First-principles data

Task: estimate the DFT (r2SCAN) result for LiAc4AuO8 (Cmmm).
Answer: average volume per atom 16.2 Å3/atom

Task: estimate the hybrid DFT (HSE06) result for trigonal IrMnBr6 (P-31m).
Answer: size of the largest magnetic moment inside any manganese atomic sphere 4.42 μ_B and size of the largest magnetic moment inside any iridium atomic sphere 0.46 μ_B

Task: estimate the r²SCAN + spin-orbit coupling result for C6H6AgLiN4 (P21/c).
Answer: E_g (r2SCAN+SOC) 3.56 eV

Task: estimate the DFT (r2SCAN) result for tetragonal In2ZnPt9 (P4/mmm).
Answer: Pt 5d projected DOS at the Fermi level (states/eV per Pt atom) 0.84, Zn 3d projected DOS at the Fermi level (states/eV per Zn atom) 0.014, In 5s projected DOS at the Fermi level (states/eV per In atom) 0.17 and In 5p projected DOS at the Fermi level (states/eV per In atom) 0.11

Task: estimate the revTPSS result for D1a Ni4Mo (-3% (001) biaxial strain).
Answer: DOS within ~0.2 eV of E_F 1.095 states/eV per atom

Q: What does HSE06+BSE give for pyrochlore Ti2Lu2O7 (Fd-3m) (-0.5% (001) biaxial strain)?
A: The refractive index at 589 nm including excitonic effects is 2.428.

Q: What does DFT (r2SCAN) give for 99Ru Mössbauer spectroscopy of tetragonal AgRu4Ti5 (P4/mmm)?
A: The site-averaged isomer shift δ_IS (rel. to Ru metal) is 0.06 mm/s.

Task: estimate the r²SCAN+rVV10 result for rhombohedral BaTiO3 (R3m) (+2.4% biaxial strain in the (0001) plane).
Answer: average volume per atom 13.4 Å3/atom
Experiment gives unstrained BaTiO3 (R3m) a volume of 12.85 Å³/atom (diffraction).

Q: What does DFT (r2SCAN) give for rhombohedral La2TeF4 (R-3m)?
A: The La root mean square displacement (1D RMSD) at 298 K is 0.078 Å, the Te root mean square displacement (1D RMSD) at 298 K is 0.089 Å and the F root mean square displacement (1D RMSD) at 298 K is 0.106 Å.

Q: What does r²SCAN and r²SCAN+rVV10 give for trigonal Mg3Si2O9H4 (P31m) (remark: signs depend on the cell's orientation)?
A: The r33 is 2.28 pm/V, the r13 is 0.49 pm/V, the r11 is 0.19 pm/V and the r51 is -0.14 pm/V.

Task: estimate the r²SCAN+rVV10 result for monoclinic TiBeCsTe3 (P2_1/m).
Answer: closest Be–Te contact distance 2.43 Å, closest Ti–Te contact distance 2.73 Å and closest Cs–Te contact distance 3.77 Å

Task: estimate the DFT (r2SCAN) result for cubic YbLiRb2F6 (Fm-3m).
Answer: E_VBM − E_VBM(opposite spin) 0.93 eV and conduction band edge splitting ΔE_c between spin channels 4.95 eV

Task: estimate the DFT (r2SCAN) result for tetragonal SnMg2SiN4 (I-42m).
Answer: calculated band-gap energy 1.82 eV

Task: estimate the hybrid DFT (HSE06) result for a sulfur-site vacancy (V(S)) in monoclinic Zn2CdS3 (Cc) (Wyckoff position 4a (0.14, 0.26, 0.87)) (remark: further charges may be stable).
Answer: trap level E_t − E_v (0/+2) 1.58 eV and trap depth E_c − E_t (0/+2) 1.24 eV

Task: estimate the DFT (r2SCAN) result for trigonal CeLi2N2 (P-3m1).
Answer: Fröhlich polaron constant α of conduction electrons 5.04, valence-band Fröhlich constant 1.34, E_b (hole polaron) 91 meV, hole polaron effective mass 1.3 m₀ and mean longitudinal optical phonon energy 67 meV

Task: estimate the DFT (r2SCAN) result for Mg3ScN3 (Ima2).
Answer: average volume per atom 12.7 Å3/atom